Compound & Space group & System & measured & Functional & Calculated energy gap [eV] \\
\hline
h-MgO & P63/mmc & at 4 GPa & MgO (Fm-3m) at ambient pressure: band gap = 7.8 eV (direct) & r2SCAN+D4 & 4.30 \\
copper indium gallium telluride (Cu$_{2}$InGaTe$_{4}$) & I$\bar{4}$ & - & Cu2InGaTe4 (alloy, I-42d): band gap = 1.27 eV (film, optical absorption) & HSE06 & 1.15 \\
GaAlS$_{2}$Se & Cm & - & - & DD-r2SCANH & 2.50 \\
strontium niobium oxide (Sr$_{2}$Nb$_{2}$O$_{7}$) & Cmc2$_{1}$ & - & band gap = 4.0 eV (layered perovskite) & G0W0 with spin-orbit coupling & 4.57 \\